[r2SCAN meta-GGA] monoclinic CaCH (C2/m, No. 12): ε∞ (r2SCAN) = 3.75
[HSE06 hybrid DFT] SrCu2O2 (I41/amd): calculated minimum vertical gap between the valence and conduction bands = 3.19 eV [experiment: band gap = 3.3 eV]